Calculated properties

According to r2SCAN, a (212)-oriented surface of intermetallic ScIn2Sn [P4/mmm, #123] has an electron work function of 3.94 eV.
At the r2SCAN level, Ba1 Na2 O7 P2 [R32, #155] shows a distance to the convex hull of 95 meV/atom, a cohesive energy (E_coh) of 5.17 eV/atom and a ρ_calc of 2.95 g/cm³.
According to r2SCAN, VCr4Ga [C2/m] has a maximum integrated spin magnetization within an atomic sphere of 2.53 μ_B.
According to r2SCAN, a dilute As solute in Co2MnAl [Fm-3m] (remark: it replaces Al) has a ΔH_sol at saturation of -0.42 eV and a relaxation volume ΔV_rel of 0.9 Å³ per solute atom.
According to r2SCAN, As2 Cu1 La2 O2 Rh1 [P-4m2, #115] has a plasma energy of 3.56 eV, an RMS Fermi velocity of 4.72 ×10⁵ m/s, a resistivity–mean free path product (ρλ) of 19.6 ×10⁻¹⁶ Ω m², a plasma frequency along the direction where it is lowest of 0.49 eV, a largest principal plasma frequency of 4.34 eV and a figure of merit ρλ along the optimal transport axis of 13.2 ×10⁻¹⁶ Ω m².
At the r2SCAN+U and HSE06 level, the barium manganese molybdenum oxide BaMnMoO6 [P312, #149] shows a maximum thickness-shear-mode (TSM) coupling coefficient k² of 0.1 %, a largest effective transverse piezoelectric coefficient of a clamped film of 0.29 C/m² and a maximum thin-film energy harvesting figure of merit of 0.47 GPa.
At the r2SCAN level, a (01-11)-oriented surface of intermetallic Li3NdBi2 [P-3m1, #164] (outermost layer Li, subsurface Li and Bi) shows an electron work function of 2.51 eV.
At the r2SCAN level, intermetallic AgZn3Ga3 [P6_3/m, #176] shows a maximum ρλ over the transport axes of 11.5 ×10⁻¹⁶ Ω m².
At the vdW-DF-C09 level, intermetallic CoCu2Al3 [P-3m1, #164] (same cell size and shape as PtCu2Al3) shows a near-Fermi-level density of states (DOS, window half-width ≈ 0.2 eV) of 0.318 states/eV per atom.
At the r2SCAN level, LaCu4GeP2 [P4/nmm] shows a La 5d partial density of states at the Fermi level per eV per La atom of 0.28, a La 4f partial density of states at the Fermi level per eV per La atom of 0.14, a Cu 3d partial density of states at the Fermi level per eV per Cu atom of 0.11, a Ge 4s partial density of states at the Fermi level per eV per Ge atom of 0.032, a Ge 4p partial density of states at the Fermi level per eV per Ge atom of 0.58 and a P 3p partial density of states at the Fermi level per eV per P atom of 0.18.
According to r2SCAN with HSE06 band edges, Mg on Ga's site in hexagonal InGaO3 [P63/mmc] has an emission FWHM at 300 K for electron capture in charge state 0 of 0.60 eV.
According to r2SCAN, the zirconium rhodium zinc germanide ZrRh4Zn2Ge [P4/mmm, #123] has a Zr-site Vzz of 1.48 ×10²¹ V/m², a ηQ(Zr) of 0.00, a magnitude of the Zr quadrupole coupling constant of 6.28 MHz, a highest NQR transition frequency for Zr of 1.88 MHz, a Rh-site Vzz of -2.45 ×10²¹ V/m² and a ηQ(Rh) of 0.39.
According to r2SCAN+rVV10, beta-RhBi2 has an average interband contribution to Im(ε) in the 800–2500 nm range of 37.
According to HSE06, the strontium platinum scandium oxide Sr2PtScO6 [Fm-3m, #225] has a theoretical Eg (one spin channel) of 4.10 eV.
At the r2SCAN+rVV10 level, As2 Se1 [P-3m1, #164] shows an As 4s partial density of states at the Fermi level per eV per As atom of 0.010, an As 4p partial density of states at the Fermi level per eV per As atom of 0.071 and a Se 4p partial density of states at the Fermi level per eV per Se atom of 0.020.
At the BEEF-vdW level, S2 Se4 V2 Zr1 [C2/m, #12] shows a theoretical band gap of 0.00 eV.
According to r2SCAN, KTeOF3 [P21] has a K-site Vzz of 1.29 ×10²¹ V/m², a ηQ(K) of 0.63, a magnitude of the K quadrupole coupling constant of 1.89 MHz, a highest NQR transition frequency for K of 1.00 MHz, a Te-site Vzz of -70.2 ×10²¹ V/m² and a ηQ(Te) of 0.11.
At the r2SCAN level, intermetallic ZrPt5Al [P4/mmm, #123] shows a volume per atom of 16.2 Å³ per atom.
According to r2SCAN, intermetallic Co2MoGa [P4/mmm, #123] has a Co 3d partial density of states at the Fermi level per eV per Co atom of 0.33, a Mo 4d partial density of states at the Fermi level per eV per Mo atom of 0.49, a Ga 4s partial density of states at the Fermi level per eV per Ga atom of 0.012 and a Ga 4p partial density of states at the Fermi level per eV per Ga atom of 0.072.
According to r2SCAN, the magnesium indium gallium sulfide MgInGaS4 [I-4, #82] has a S-site Vzz of -9.80 ×10²¹ V/m², a ηQ(S) of 0.79, a magnitude of the S quadrupole coupling constant of 16.4 MHz and a highest NQR transition frequency for S of 9.03 MHz.
According to r2SCAN+U, B2 Ba1 Fe1 O6 [P-1, #2] has a hole mass along an axis tilted 11° from [110] of 2.4 mₑ, a hole mass along an axis tilted 17° from [1−10] of 8.5 mₑ and a mh* (14° from c*) of 15 mₑ.
At the r2SCAN+U shifted to the HSE06 gap level, the magnesium cobalt manganese oxide MgCoMn3O8 [R-3m, #166] shows a theoretical optical absorption onset relative to Eg of 0.32 eV, a direct absorption edge (α = 10 μm⁻¹) of 3.04 eV, a 589 nm absorption coefficient due to k-conserving transitions of 0.00 per μm and a limiting efficiency of a 0.5-micrometre-thick solar cell based on the direct absorption spectrum of 9.2 %.
According to r2SCAN+rVV10, As1 Ba1 Ca1 Mg1 P1 [Cmc2_1, #36] (absolute temperature 300 K) has a wavenumber below which modes carry 50% of the heat in a polycrystal with 100 nm grains of 60 cm⁻¹ and a wavenumber below which modes carry 90% of the heat in a polycrystal with 100 nm grains of 184 cm⁻¹.
At the r2SCAN+DMFT at 600 K with a fixed double counting, paramagnetic, from the conductivity under 0.5 eV level, intermetallic Fe5Ni7 [P4/mmm, #123] (double counting: fixed, bands: r2scan, kelvin: 600, wavelength: 5000) shows a plasma energy ħω_p from σ1(ω) below 0.5 eV in dynamical mean-field theory of 5.22 eV.
At the r2SCAN level, ordered Y2Hf0.5Zr0.5N3 [C2/m, #12] shows a near-Fermi-level density of states (DOS, window half-width ≈ 0.4 eV) of 0.186 states/eV per atom, a maximum zone-centre vibrational frequency of the computational cell of 575.3 cm⁻¹ and an alloy formation enthalpy from the Immm parent compounds Y2HfN3 and Y2ZrN3 of -0.773 meV/atom.
At the r2SCAN+U level, a (100)-oriented surface of magnesium nickel oxide MgNiO2 [I4_1/amd, #141] (outermost layer MgNiO2, subsurface MgNiO2) shows a surface energy σ of 1.12 J/m^2.
Measurements on unstrained UAu2 (P6/mmm) find an ordered moment of 1 μB (for U, 2 K, magnetometry and neutron diffraction). According to HSE06, intermetallic UAu2 [Cmmm, #65] (biaxial ε∥ = +2%, (001) plane) (remark: doubtful: the result may have an error that comes from the set-up or the analysis) has a max. atomic spin moment ms of 2.533 μ_B.
At the PBEsol level, ordered Mg5N2Se0.5S1.5 [P1, #1] shows a softest optical mode frequency at q = 0 (negative if unstable) of 89.71 cm⁻¹.
At the r2SCAN level, intermetallic Mg3PdCu [Cmcm, #63] shows a CIELAB lightness L* of 87, a color coordinate a* of -3, a b* value of 2 and a metric chroma C*ab of 4.
When Sr2PbO4 (Pbam) is measured, the formation enthalpy is -1565 kJ/mol (powder, 298.15 K, isoperibol solution calorimetry in 6M HCl). According to r2SCAN+rVV10, Sr2PbO4 (strontium orthoplumbate) [Pbam, #55] has an E_f of -2.34 eV/atom.
According to r2SCAN, ordered Mg0.5Zn0.5 [Pnma, #62] has a maximum ρλ over the transport axes of 14.9 ×10⁻¹⁶ Ω m².
According to r2SCAN, ordered Cd0.5Hg0.5Te [P-4m2, #115] has a softest optical mode frequency at q = 0 (negative if unstable) of 22.80 cm⁻¹, a mean phonon thermal conductivity κph at a temperature of 300 K of 1.311 W/(m·K), a lattice contribution to the thermal conductivity normal to the c axis at 300 K of 1.335 W/(m·K) and a directionally averaged lattice thermal conductivity at 300 K without isotope scattering of 1.316 W/(m·K).